Simulation summary

Q: What does r2SCAN shifted to the HSE06 gap with spin–orbit coupling give for rhombohedral PbRbCl$_{3}$ (R$\bar{3}$)?
A: The refractive index at 589 nm (across c) is 1.85 and the refractive index at 589 nm (along c) is 1.83.

Q: What does r2SCAN+U+rVV10 give for CsTlMoBr6 (P-31c)?
A: The hole mass (in the ab plane) is 8.4 m_e.

Task: estimate the r2SCAN+rVV10 result for trigonal HfPo$_{2}$ (P$\bar{3}$m1).
Answer: energy of formation -0.65 eV per atom

Task: estimate the r2SCAN shifted to the HSE06 gap result for K2Li14Pb3O14 (Immm).
Answer: refractive index at long wavelengths 1.84, electronic permittivity 3.37, refractive index at 589 nm 1.89, birefringence at long wavelengths 0.033, birefringence at 589 nm 0.038 and Abbe number 21

Q: What does r2SCAN+U+rVV10 give for monoclinic CoTeO$_{4}$ (P2/m)?
A: The hole mass (along b) is 0.91 m_e.

Task: estimate the HSE06 result for trigonal SnDyCsBr$_{6}$ (P312) (remark: 4f levels left out).
Answer: theoretical band gap 4.18 eV

Task: estimate the LDA result for a nanosheet of monoclinic Bi$_{3}$SbS$_{2}$Te$_{4}$ (Pm) (layer count 2).
Answer: theoretical band gap 0.18 eV

Q: What does GGA-PBEsol give for the (113) tetragonal Pd$_{4}$Ni$_{3}$Mg surface (P4/mmm)?
A: The surface energy is 1.82 J/m².

Task: estimate the r²SCAN result for rhombohedral Zr$_{3}$ScF$_{15}$ (R$\bar{3}$c).
Answer: field gradient Vzz (Sc) 0.30 ×10²¹ V/m², field gradient's asymmetry (Sc) 0.00, quadrupole coupling size (Sc) 1.58 MHz, highest NQR line (Sc) 0.338 MHz, field gradient Vzz (Zr) -4.07 ×10²¹ V/m² and field gradient's asymmetry (Zr) 0.19

Q: What does r²SCAN give for Cu4GeP8 (I41/a)?
A: The energy of formation is -0.15 eV per atom.

Task: estimate the SevenNet-0 (machine-learned potential) result for Ruddlesden-Popper Cd$_{2}$Rb$_{3}$Cl$_{7}$.
Answer: lowest optical phonon at the zone centre (negative if imaginary) 22.56 cm⁻¹

Task: estimate the r²SCAN result for orthorhombic WLaO$_{4}$Cl (Pnma).
Answer: electrons per atom (filled shells, La 5d) 1.1, band centre from the valence band top (filled shells, La 5d) -2.62 eV, electrons per atom (filled shells, La 4f) 0.2, band centre from the valence band top (filled shells, La 4f) -1.68 eV, electrons per atom (filled shells, W 5d) 3.1 and band centre from the valence band top (filled shells, W 5d) -3.95 eV

Q: What does r²SCAN give for MgPdGa (Pnma)?
A: The volume is 16.4 Å³ per atom.

Task: estimate the r²SCAN result for monoclinic GdS$_{2}$H (P2$_{1}$/m).
Answer: volume 19.7 Å³ per atom

Task: estimate the r²SCAN result for Mn4GaAl5 (C2/m).
Answer: mean Bader charge (Mn) -0.50 e, mean Bader charge (Ga) -0.43 e and mean Bader charge (Al) 0.48 e

Task: estimate the LDA result for rhombohedral Pt$_{3}$ZnMgSi (R3m) (remark: doubtful).
Answer: density of states within about 0.2 eV of the Fermi level 0.188 states/eV per atom

Task: estimate the r2SCAN+rVV10 result for orthorhombic Bi$_{2}$SnIn$_{2}$Ba (Pmc2$_{1}$).
Answer: electrons per atom (filled shells, Ba 5p) 6.0, band centre from the Fermi level (filled shells, Ba 5p) -14.35 eV, electrons per atom (filled shells, In 5s) 1.6, band centre from the Fermi level (filled shells, In 5s) -4.67 eV, electrons per atom (filled shells, In 5p) 1.6 and electrons per atom (filled shells, Sn 5s) 1.7

Q: What does r2SCAN+rVV10 with HSE06 band edges give for the Fe$_{Mg}$ defect in orthorhombic BiMgSr$_{2}$Sb (Cmc2$_{1}$)?
A: The transition level above valence band (+1/0) is 0.25 eV, the transition level below conduction band (+1/0) is 0.93 eV, the transition level above valence band (0/-1) is 0.93 eV and the transition level below conduction band (0/-1) is 0.25 eV.

Q: What does PET-OMat-S (machine-learned potential) give for tetragonal perovskite SnSrO$_{3}$?
A: The volume is 13.8 Å³ per atom.
As measured, SnSrO3 (Pnma) has a volume of 13.13 Å³/atom (diffraction).

Task: estimate the r2SCAN+rVV10 result for hexagonal NbS$_{2}$ (P6$_{3}$mc).
Answer: log moment slope with log volume 0.89 and hydrostatic bulk modulus 37.3 GPa
In experiments on NbS2 (phase not stated), the bulk modulus is 57 GPa.

Task: estimate the r²SCAN result for the Sb$_{Au}^{0}$ defect (next to 1 Ga, 4 Sb and 1 Sn) in tetragonal SnGaAu$_{4}$Sb$_{2}$ (I4/mmm) (32-atom simulation cell).
Answer: density of states within about 0.4 eV of the Fermi level 0.404 states/eV per atom

Q: What does r2SCAN with HSE06 band edges give for the Mn$_{Li}$ defect in tetragonal LiGeBO$_{4}$ (I$\bar{4}$) (remark: further charges may be stable)?
A: The zero phonon line (electron capture at charge +2) is 5.28 eV, the relaxation energy (electron capture at charge +2) is 1.42 eV, the mean phonon energy (electron capture at charge +2) is 75 meV, the lower bound on the Huang Rhys factor (electron capture at charge +2) is 19.0 and the emission peak if radiative (electron capture at charge +2) is 3.85 eV.

Q: What does GGA-PBEsol give for orthorhombic AuAg$_{3}$La$_{2}$Si$_{4}$ (C222)?
A: The bulk modulus is 111 GPa.

Task: estimate the a learned potential, on a structure that it relaxed and DFT didn't result for monoclinic WAlO$_{4}$ (C2/m) (partner: Ni(111)).
Answer: work of adhesion to Ni(111) by a learned potential, on a structure that it relaxed and DFT didn't 1.08 J/m², wetting ratio with Ni(111) by a learned potential, on a structure that it relaxed and DFT didn't 0.23 and energy of the interface with Ni(111) by a learned potential, on a structure that it relaxed and DFT didn't 2.47 J/m²

Task: estimate the r2SCANh result for tetragonal Y$_{2}$O$_{2}$Te (I4/mmm).
Answer: electronic permittivity 6.00, lowest optical vibration at Γ 67 cm⁻¹ and highest vibration at Γ, with the longitudinal shift 575 cm⁻¹

Task: estimate the HSE06 result for Sr2Bi2O2S3 (C2/m).
Answer: theoretical smallest direct gap 2.168 eV

Task: estimate the r2SCAN+rVV10 result for SiO$_{2}$ (001) [P4$_{1}$2$_{1}$2] deposited on orthorhombic antiperovskite Ba$_{3}$GeO (010).
Answer: shortest distance across 1.58 Å

Q: What does r²SCAN give for tetragonal ZnNiSrGe$_{2}$ (I$\bar{4}$m2)?
A: The states at the Fermi level is 0.39 per eV per atom.

Q: What does r2SCAN+rVV10 give for monoclinic Cu$_{3}$TeS (P2$_{1}$/m)?
A: The states at Fermi level with spin-orbit coupling is 0.55 per eV per atom.

Q: What does r²SCAN give for tetragonal AlPt$_{4}$Sc (P4/mmm)?
A: The net moment is 0.00 μB per atom.

Q: What does r²SCAN give for 4H-RhBaO$_{3}$ (P6$_{3}$/mmc)?
A: The net moment is 0.20 μB per atom.

Q: What does r²SCAN give for rhombohedral ordered Na$_{0.5}$Li$_{0.5}$F (R$\bar{3}$m)?
A: The quadrupole coupling size (Li) is 0.082 MHz, the highest NQR line (Li) is 0.041 MHz, the field gradient Vzz (F) is -0.118 ×10²¹ V/m² and the field gradient's asymmetry (F) is 0.00.